Ru3IrGeSi3 in #146 was studied in r2SCAN+rVV10, where its calculated bandgap energy equals 0.0 eV.
Within r2SCAN, Pd5Au7 in Imm2 is found to have a calculated bandgap energy of 0.0 eV.
Within BEEF-vdW, AgCu5 in Cmmm is found to have a calculated bandgap energy of 0.0 eV.
Rb2MnBr4 in I4/mmm was studied in DD-RSH-CAM (remark: not the ground state), where its calculated bandgap energy equals 5.3 eV.
RbLaPtO3 in C2/m was studied in r2SCAN, where its calculated bandgap energy equals 0.9 eV.
La4Bi2SbAs in #10 was studied in HSE06, where its calculated bandgap energy equals 0.0 eV.
C14H6Br2O2 in #2 (at p = 6 GPa) was studied in HSE06+D3(BJ), where its calculated bandgap energy equals 1.8 eV.
Within HSE12, Ca2Pd2Zn in #71 ([010], [100] shear strain component = +1.8%) is found to have a calculated bandgap energy of 0.0 eV.
TlNbB2O6 in Pna21 was studied in HSE06, where its calculated bandgap energy equals 4.8 eV.
When TaO2 (P42/mnm) is measured, the band gap is 0.3 eV (film, spectroscopic ellipsometry). Within WC, tantalum dioxide in #225 is found to have a calculated bandgap energy of 0.0 eV.
Within HSE06, Gd3Sb5O12 in #217 is found to have a calculated bandgap energy of 4.2 eV.
In experiments on MoAl2 (phase not stated), the band gap is 0 eV (metallic, no gap). Within r2SCAN, MoAl2 in #10 is found to have a calculated bandgap energy of 0.0 eV.
In the lab, HfS2 (1T, CdI2-type, P-3m1) shows a band gap of 1.99 eV (300 K, optical absorption). Within N12-SX, hafnium disulfide in #205 is found to have a calculated bandgap energy of 1.4 eV.
Within HISS, Ge2C3 in #74 is found to have a calculated bandgap energy of 0.0 eV.
Within HSE06, W3VCN in #44 (-3% equibiaxial strain in (010)) is found to have a calculated bandgap energy of 0.0 eV.
Ti2SiO6 in #162 was studied in revTPSS, where its calculated bandgap energy equals 1.3 eV.